CsRbTiF6 (P312) was studied in r2SCAN, where its V/N equals 22.5 Å3/atom.
Within r2SCAN+rVV10, GeSb2O7 (C2/c) is found to have a V/N of 10.7 Å3/atom.
Within PBEsol, HfNb2H4 (I4_1/a) is found to have a V/N of 9.4 Å3/atom.
LaPd2Cd3 (P6/mmm) was studied in r2SCAN, where its V/N equals 21.5 Å3/atom.
Sn2Te5 (C2/m) was studied in PET-MAD-S 1.6 (machine-learned potential), where its V/N equals 36.5 Å3/atom.
V4NiGa (Cmmm) was studied in r2SCAN, where its V/N equals 12.8 Å3/atom.
In experiments on unstrained ZnPbF6 (R-3), the volume is 13.86 Å³/atom (diffraction). Within MACE-MPA-0 (machine-learned potential), ZnPbF6 (R-3) (+1% uniaxial strain along [1-100]) is found to have a V/N of 15.6 Å3/atom.
Ag14AuAl (Amm2) was studied in r2SCAN, where its V/N equals 17.1 Å3/atom.
Experiment gives unstrained SrGeP2O8 (C2/c) a volume of 12.17 Å³/atom (293 K, diffraction). Within PBEsol, β-SrGeP2O8 (+1.2% equibiaxial strain in (001)) is found to have a V/N of 12.4 Å3/atom.
Mo2RuTe4 (P-1) was studied in PBEsol, where its V/N equals 24.4 Å3/atom.
orthorhombic aluminum tungstate was studied in PBEsol, where its V/N equals 15.6 Å3/atom.
BaMnAs (P4/nmm) was studied in SevenNet-0 (machine-learned potential) (remark: doubtful: it relaxed to a cell whose proportions differ from the given one's by over 8%), where its V/N equals 30.9 Å3/atom.
Within r2SCAN+rVV10+SOC, PdNiSi2 (Pmm2) is found to have a V/N of 12.7 Å3/atom.
Y3Ge2S (Immm) was studied in r2SCAN, where its V/N equals 24.0 Å3/atom.
TaAu5 (C2/m) was studied in MS1, where its V/N equals 17.0 Å3/atom.
In the lab, BeSiN2 (Pna21) shows a volume of 8.36 Å³/atom (diffraction). Within r2SCAN+rVV10, beryllium silicon nitride (Pmc2_1) is found to have a V/N of 8.3 Å3/atom.
BaAlGaPo4 (I222) was studied in vdW-DF-cx, where its V/N equals 36.2 Å3/atom.
LaO2 (I4_1/amd) was studied in PBEsol, where its V/N equals 20.1 Å3/atom.
Within r2SCAN, AgMgF3 (R-3) is found to have a V/N of 13.3 Å3/atom.
PbTi2SnO6 (R3m) was studied in PBEsol, where its V/N equals 12.4 Å3/atom.
Within LAK, Sc3MoRu4 (P4/mmm) is found to have a V/N of 16.7 Å3/atom.
Experimentally, CdP4 (P21/c) has a volume of 20.67 Å³/atom (diffraction). Within HSE06+D3, cadmium tetraphosphide (P2_1/c) is found to have a V/N of 19.7 Å3/atom.
Within MACE-MPA-0 (machine-learned potential), Be4RuGe (F-43m) is found to have a V/N of 9.5 Å3/atom.
Within r2SCAN, Sr3AgO4 (P4/mmm) is found to have a V/N of 16.1 Å3/atom.
SrNiS3 (P6_3/mmc) was studied in PET-OMat-S (machine-learned potential), where its V/N equals 20.3 Å3/atom.
Within r2SCAN, LaMnPd6 (Fm-3m) is found to have a V/N of 16.7 Å3/atom.
Within vdW-DF-cx, CuRuO4 (Cmmm) is found to have a V/N of 10.1 Å3/atom.
Within PET-OMAD-S (machine-learned potential), Cs2KRbMg2Cd2Sb4 (Fmm2) (+2.4% [100] uniaxial strain) is found to have a V/N of 34.2 Å3/atom.
YCu3V4O12 (C2/m) was studied in r2SCAN+U, where its V/N equals 9.8 Å3/atom.
Within PBEsol, Cs6Au2IBr3 (C2) is found to have a V/N of 47.6 Å3/atom.
RbK3N4F2 (Cm) was studied in PBEsol, where its V/N equals 18.8 Å3/atom.
Within r2SCAN, zinc-blende beryllium sulfide (F-43m) is found to have a V/N of 14.4 Å3/atom.